Task: estimate the r2SCAN result for Ba2Pd3Ge [R-3m].
Answer: density 8.36 g/cm³, energy above competing phases 146 meV/atom, cohesive energy 3.96 eV/atom and states at Fermi level 0.64 per eV per atom

Task: estimate the PBEsol+DMFT result for CdPd5Zn2 [P4/mmm].
Answer: largest lasting moment of a d shell in the paramagnet 0.023 μB, largest instantaneous moment of a d shell 0.566 μB and mass enhancement of the quasiparticles 1.008

Q: What does PBEsol give for the point defect P_As[0] (site 4 of 5) in In3Al4P2As5 [Cm] (42-atom cell, μi = μi(pure element))?
A: The defect formation energy is -0.17 eV.

Task: estimate the r2SCAN with HSE06 band edges result for the point defect F_O in ScTiSbO6 [P-31c].
Answer: emission width at 300 K (hole capture at charge 0) 0.64 eV

Q: What does r2SCAN+rVV10 give for the ML molybdenum ditelluride/magnesium(10-10) interface?
A: The unrelaxed work of separation is 0.517 J/m², the spacing is 2.879 Å and the work function of the contact is 3.795 eV.

Q: What does r2SCAN give for Mn7Pd9 [I4/mmm]?
A: The volume is 14.8 Å³/atom.

Q: What does r2SCAN+U give for BaV13O18 [P1]?
A: The energy above hull is 2 meV/atom and the density is 5.24 g/cm³.

Q: What does SOGGA11 give for Zn2Pb2SSe3 [P3m1]?
A: The volume is 31.3 Å³/atom.

Q: What does AM05 give for the point defect P_Te (site 1 of 3) in La2SbTe3 [P4/nmm] (P doping level: 4.17%)?
A: The density of states within about 0.4 eV of the Fermi level is 0.226 states/eV per atom.

Task: estimate the r2SCAN+rVV10 result for the tungsten mononitride (10-10) (P-6m2)/magnesium oxide (100) (Fm-3m) interface.
Answer: shortest distance across 2.08 Å and interface dipole 2.25 eV

Task: estimate the r2SCAN result for Ti2CrFeIr2Al2 [P-4m2].
Answer: quadrupole coupling size (Cr) 3.69 MHz, highest NQR line (Cr) 1.86 MHz, field gradient Vzz (Fe) 1.35 ×10²¹ V/m², field gradient's asymmetry (Fe) 0.47 and field gradient Vzz (Al) 0.04 ×10²¹ V/m²

Measurements on LiTiO(PO4) (P-1) find a volume of 10.91 Å³/atom (diffraction).
Task: estimate the r2SCAN result for triclinic LiTiO(PO4).
Answer: volume 10.8 Å³/atom

Q: What does r2SCAN give for baddeleyite-type TiO2 (evaluated at temperature T = 600 K)?
A: The lattice thermal conductivity (a) is 4.9 W/(m K), the lattice thermal conductivity (b) is 5.2 W/(m K) and the lattice thermal conductivity (c) is 4.9 W/(m K).

Q: What does r2SCAN+rVV10 give for C14H4N2O8Pb2 [C2/c]?
A: The shear modulus is 8.0 GPa, the Young's modulus is 21.7 GPa, the Poisson ratio is 0.36, the density is 3.51 g/cm³, the hydrostatic bulk modulus is 24.2 GPa and the universal anisotropy index is 1.5.

Task: estimate the r2SCAN+rVV10 result for P63/mmc Co(0001) on F-43m SiC(110).
Answer: shortest distance across 2.04 Å and interface dipole 0.05 eV

Task: estimate the r2SCAN result for the point defect Zr_La in LaTiPO [P4/nmm] (1-in-8 replacement).
Answer: substitution energy 1.27 eV